Computed values

derived from a Pourbaix diagram (r2SCAN+U, with tabulated energies of ions and oxides) gives beta-MnO2 in P42/mnm a largest driving force per Mn atom to decompose in water at pH 0 from 1.23 to 1.8 V of 0.68 eV.